Calculated properties

InCrTe2 (P-3m1) / r²SCAN+rVV10 / energy above the ground-state hull: 63 meV per atom / cohesive energy: 3.21 eV atom⁻¹ / density of states at the Fermi energy: 0.32 per eV per atom / unenhanced Sommerfeld coefficient γ: 3.04 mJ/(mol K²) / density ρ: 6.37 g/cm³ / SOC-corrected formation energy: -0.348 eV atom⁻¹
MgZnSi2O6 (No. 15) / r2SCAN meta-GGA / vibrational entropy at 50 K: 7 J/(mol K) / vibrational entropy at 100 K: 31 J/(mol K) / vibrational entropy at 200 K: 93 J/(mol K) / vibrational entropy at 298 K: 150 J/(mol K) / vibrational entropy at 600 K: 285 J/(mol K) / vibrational entropy at 1000 K: 402 J/(mol K)
BaAl2Ge2 (I4/mmm) / r2SCAN meta-GGA / energy above the ground-state hull: 106 meV per atom / cohesive energy: 3.78 eV atom⁻¹ / density of states at the Fermi energy: 0.24 per eV per atom / unenhanced Sommerfeld coefficient γ: 2.85 mJ/(mol K²) / density ρ: 4.80 g/cm³
La2Pt3InGe4 (P-4m2) / r2SCAN meta-GGA / energy above the ground-state hull: 32 meV per atom / cohesive energy: 5.21 eV atom⁻¹ / density of states at the Fermi energy: 0.32 per eV per atom / unenhanced Sommerfeld coefficient γ: 7.5 mJ/(mol K²) / density ρ: 10.39 g/cm³ / SOC-corrected formation energy: -0.914 eV atom⁻¹
Pb (Fm-3m) / PBEsol + SOC / relative spread of the superconducting gap: 18 % / λL: 36 nm / superconducting coherence length: 86 nm / electronic heat capacity coefficient renormalised by electron-phonon coupling: 3.2 mJ/(K² mol of formula units) / N_↑(EF) + N_↓(EF): 0.53 per eV per atom / ħΩ_p: 8.8 eV [observed: Sommerfeld coefficient 3 mJ/(mol K²) (fcc), plasma energy 7.36 eV (Drude fit by eye to infrared optical constants)]
Ta2Fe3Ge (No. 194) / PBEsol+DMFT at 600 K with a fixed double counting / proportion of states on the magnetic ions at the poorer edge of the DMFT band gap, defined as 0 if the gap is absent or set by a broad band: 0.00 % / electronic heat capacity coefficient by DMFT: 73.2 mJ/(mol K²)
Fe2Co (No. 63) / r2SCAN meta-GGA / energy above the ground-state hull: 0.0 meV per atom / cohesive energy: 4.85 eV atom⁻¹ / density of states at the Fermi energy: 0.35 per eV per atom / unenhanced Sommerfeld coefficient γ: 2.46 mJ/(mol K²) / density ρ: 8.22 g/cm³
FeCr2S4 (No. 12) / PBEsol+DMFT / Sommerfeld coefficient γ: 20.321 mJ/(mol K²)
YRh2P2 (No. 129) / PBEsol+DMFT / Sommerfeld coefficient γ: 6.225 mJ/(mol K²)
MgSnP (No. 12) / r²SCAN+rVV10 / energy above the ground-state hull: 96 meV per atom / cohesive energy: 3.32 eV atom⁻¹ / density of states at the Fermi energy: 0.002 per eV per atom / unenhanced Sommerfeld coefficient γ: 0.015 mJ/(mol K²) / density ρ: 3.69 g/cm³ / SOC-corrected formation energy: -0.376 eV atom⁻¹
SrAu2In2 (No. 62) / ab initio molecular dynamics (r²SCAN, at a learned potential's melting point) / ΔH_fus (AIMD): 77.5 kJ/mol / relative volume change upon fusion: 5.0 % / mean atomic volume of the crystal at the computed melting point from first-principles molecular dynamics: 26.25 A^3/atom / melt density from ab initio molecular dynamics at the calculated melting temperature: 8.57 g/cm³ / AIMD mean atomic diffusivity in the liquid at the calculated Tm: 0.9 10⁻⁵ cm²/s / N(EF) of the liquid at the calculated Tm (AIMD): 0.42 per eV and atom
CeNiGa (No. 189) / r²SCAN, harmonic / r2SCAN vibrational entropy at 298 K: 114.0 J/(mol K) / highest zone-centre mode frequency from r²SCAN, neglecting LO–TO splitting: 225 1/cm / most negative vibrational frequency with the r2SCAN meta-GGA (0 if all frequencies are real): 0 1/cm / lowest zone-center optical phonon frequency from r2SCAN (imaginary modes shown as negative): 90 1/cm / mean vibrational frequency from the r²SCAN functional: 132 1/cm / vibrational zero-point energy at the r²SCAN level: 24.6 meV per atom
Y2ZnRhO6 (No. 14) / r2SCAN meta-GGA / CV,m at 50 K: 28 J/(mol K) / CV,m at 100 K: 83 J/(mol K) / CV,m at 200 K: 160 J/(mol K) / CV,m at 298 K: 199 J/(mol K) / CV,m at 600 K: 235 J/(mol K) / CV,m at 1000 K: 244 J/(mol K)
Co3CuAg4 (P4/mmm) / PBEsol+DMFT / Sommerfeld coefficient γ: 244.48 mJ/(mol K²)
SrAgAl4 (Cmcm) / r2SCAN meta-GGA / energy above the ground-state hull: 112 meV per atom / cohesive energy: 3.32 eV atom⁻¹ / density of states at the Fermi energy: 0.23 per eV per atom / unenhanced Sommerfeld coefficient γ: 3.24 mJ/(mol K²) / density ρ: 4.09 g/cm³
HfAu (No. 129) / r2SCAN meta-GGA / energy above the ground-state hull: 0.0 meV per atom / cohesive energy: 5.48 eV atom⁻¹ / density of states at the Fermi energy: 0.47 per eV per atom / unenhanced Sommerfeld coefficient γ: 2.20 mJ/(mol K²) / density ρ: 16.17 g/cm³ / SOC-corrected formation energy: -0.606 eV atom⁻¹
amorphous Ge32Sb26Te28Se14 / r²SCAN+rVV10 (remark: a learned potential made the glass) / lattice vibrational entropy at 300 K: 5.40 k_B per atom / zero-point vibrational energy (ZPVE): 21.7 meV per atom
SrCaMgSi2O7 (No. 4) / r2SCAN meta-GGA / vibrational entropy at 50 K: 16 J/(mol K) / vibrational entropy at 100 K: 58 J/(mol K) / vibrational entropy at 200 K: 145 J/(mol K) / vibrational entropy at 298 K: 220 J/(mol K) / vibrational entropy at 600 K: 386 J/(mol K) / vibrational entropy at 1000 K: 528 J/(mol K)
cubic La2O3 (Ia-3) / r2SCAN meta-GGA / 300 K volume: 18.58 A^3/atom / ρ(300 K): 5.82 g/cm³ / bulk modulus K0 in the static approximation: 119 GPa / inverse compressibility at 0 K: 116 GPa / inverse compressibility at 300 K: 115 GPa / heat capacity Cp at 300 K: 109.5 J/(mol K) [observed: volume 18.62 Å³/atom (diffraction), density 5.898 g/cm³ (cubic); La2O3 (P-3m1): bulk modulus 102 GPa (powder, high-pressure X-ray diffraction), heat capacity 108.8 J/(mol K) (298.15 K, evaluated compilation)]
AgAu2SiTe4 (No. 121) / r²SCAN+rVV10 / energy above the ground-state hull: 76 meV per atom / cohesive energy: 3.21 eV atom⁻¹ / density of states at the Fermi energy: 0.61 per eV per atom / unenhanced Sommerfeld coefficient γ: 11.52 mJ/(mol K²) / density ρ: 7.35 g/cm³ / SOC-corrected formation energy: -0.002 eV atom⁻¹
A-site-ordered perovskite YCu3Mn4O12 / r²SCAN+U / energy above the ground-state hull: 5 meV per atom / density of states at the Fermi energy: 0.14 per eV per atom / unenhanced Sommerfeld coefficient γ: 6.8 mJ/(mol K²) / density ρ: 6.00 g/cm³
La2NiBeI (No. 187) / r²SCAN+rVV10 / energy above the ground-state hull: 0.0 meV per atom / cohesive energy: 4.46 eV atom⁻¹ / density of states at the Fermi energy: 0.52 per eV per atom / unenhanced Sommerfeld coefficient γ: 6.15 mJ/(mol K²) / density ρ: 6.17 g/cm³ / SOC-corrected formation energy: -0.713 eV atom⁻¹
tetragonal GeP / PET-OMAD-S (machine-learned potential) / entropy (298.15 K): 58.58 J/(mol K) [observed: GeP (C2/m): standard entropy 15 cal/(mol K) (298.15 K)]
Mn2Co5GeB2 (No. 127) / r2SCAN meta-GGA / energy above the ground-state hull: 21 meV per atom / cohesive energy: 4.89 eV atom⁻¹ / density of states at the Fermi energy: 0.46 per eV per atom / unenhanced Sommerfeld coefficient γ: 10.7 mJ/(mol K²) / density ρ: 8.16 g/cm³